Values from experiment

formula	volume of the unit cell (experimental) [Å³]
NiSbS (ullmannite, P213, Z = 4)	203.9
Cs3Bi2Br9 (P-3m1, 14 atoms per cell, diffraction)	543.1
Sc2Se3O9 (P63/m, Z = 2, diffraction)	439
SrAu2O4 (I41/a, Z = 4, diffraction)	388.7